DFT (PBE) run on AlB2-type YB2 (P6/mmm) finished: G = 153 GPa, tensile modulus = 350 GPa
r2SCAN meta-GGA run on InAuAgSn (P3m1) finished: wavenumber of the lowest-lying optical phonon at the Brillouin zone centre (negative if imaginary) = 71.31 cm-1
r2SCAN meta-GGA run on UO2(SO4) (P4122) finished: V/N = 19 Å^3/atom; vs experiment: UO2(SO4) (P21/c): volume 15.08 Å³/atom (diffraction)
r2SCAN meta-GGA run on GeB2O5 (Pna21) finished: V/N = 13 Å^3/atom
r2SCAN meta-GGA run on NaAlSi (P4/nmm) (remark: doubtful) finished: phonon resistivity ρ_ph perpendicular to c at T = 300 K = 100.6 μΩ·cm, c-axis ρ_e-ph at 300 K = 3365 μΩ·cm, λ = 0.311, mean free path of electrons at 300 K = 9.199 nm; vs experiment: resistivity 1660 μΩ cm (tetragonal anti-PbFCl type, in the basal plane, 300 K, electrical transport), resistivity 19700 μΩ cm (tetragonal anti-PbFCl type, along c, 300 K, electrical transport)
DFT (PBE) run on NaCl (P6_3/mmc) finished: net magnetic moment μ = 0.0 μB per atom
r2SCAN+rVV10 run on KCrThS4 (I4mm) finished: V/N = 22 Å^3/atom
HSE06@PBE run on AlB2P2As (I-4m2), +1% uniaxial strain along [001] finished: calculated band-gap energy = 1.2 eV
r2SCAN meta-GGA run on zircon-type ScPO4 (I41/amd) finished: theoretical density = 3.69 g cm⁻³, energy relative to competing phases = -154 meV/atom, E_coh = 6.29 eV per atom; vs experiment: density 3.71 g/cm³ (pretulite, calculated from X-ray cell)
evGW0 run on Cs2Zn3Nb2S9 (P1) finished: calculated band-gap energy = 3.8 eV
r2SCAN meta-GGA run on Ca8CoCu7Sn8 (P3m1) (remark: the magnetic order is undecided) finished: maximum atomic magnetic moment μ_max = 1.80 μB, saturation magnetization = 0.00 T, abs(P(E_F)) = 0.0 %, ferromagnetic stabilization energy relative to the lowest competing magnetic order = -1 meV per magnetic atom
DFT (PBE) run on BaMgGe (Pnma) finished: calculated band-gap energy = 0.0 eV
DFT (PBE) run on HfGe2O6 (P4_2/mnm) finished: V/N = 11 Å^3/atom
DFT (PBEsol) run on VTaNb2C4 (I-4m2), on the lattice of HfTaNb2C4 finished: average nearest-neighbor distance = 2.220 Å, V-site bond length averaged over the 6 nearest neighbours = 2.229 Å
r2SCAN meta-GGA run on TlMnFeS3 (C222_1) finished: maximum atomic magnetic moment μ_max = 3.55 μB, saturation magnetization = 0.00 T, ferromagnetic stabilization energy relative to the lowest competing magnetic order = -546 meV per magnetic atom
GW (G0W0 from PBE) run on ZrPtGe (F-43m), -3% uniaxial strain along [110] finished: calculated band-gap energy = 1.3 eV
r2SCAN meta-GGA run on Ba4RhPt3 (P-3m1) finished: V/N = 30 Å^3/atom
DFT (PBEsol) run on NiPd2Zn (P4/mmm) finished: wavenumber of the lowest-lying optical phonon at the Brillouin zone centre (negative if imaginary) = 45.96 cm-1
r2SCAN meta-GGA run on ScZr3Ni2 (Pmc2_1) finished: theoretical density = 6.42 g cm⁻³, E_coh = 5.39 eV per atom, N(E_F) = 0.528 per eV per atom
PBE run on Fe Σ3(111) grain boundary co-doped with Hf and W finished: E_seg = -0.913 eV per solute, e_GB = 1.46 Å
r2SCAN meta-GGA run on MnAlC2 (P63/mmc), no spin finished: compression modulus = 284 GPa
PET-OMAD-S (machine-learned potential) run on perovskite KZnF3 (Pm-3m) finished: VRH shear modulus G = 36.27 GPa, isotropic Young's modulus in the Voigt–Reuss–Hill (VRH) scheme = 94.01 GPa, elastic modulus C11 = 134.1 GPa, elastic modulus C12 = 48.13 GPa, elastic modulus C44 = 32.36 GPa, isotropic Poisson ratio (VRH) = 0.296; vs experiment: shear modulus 39.2 GPa (cubic perovskite, 295 K, Hill average of measured single-crystal elastic constants, ultrasonic pulse), C11 134.5 GPa, C12 52.7 GPa, C44 38.1 GPa, Poisson's ratio 0.289 (perovskite, 295 K, Hill average of measured single-crystal constants, ultrasonic pulse)
G0W0 from r2SCAN run on Mg2In2Te5 (P-3m1) finished: lowest direct QP gap from one-shot GW starting from r2SCAN = 1.37 eV, lowest direct bandgap relative to the fundamental bandgap (one-shot GW from r2SCAN) = 0.04 eV
MS2 run on LaScO3 (P-6m2) finished: calculated direct band gap = 2.192 eV; vs experiment: LaScO3 (Pnma): band gap 6.0 eV (onset of optical conductivity)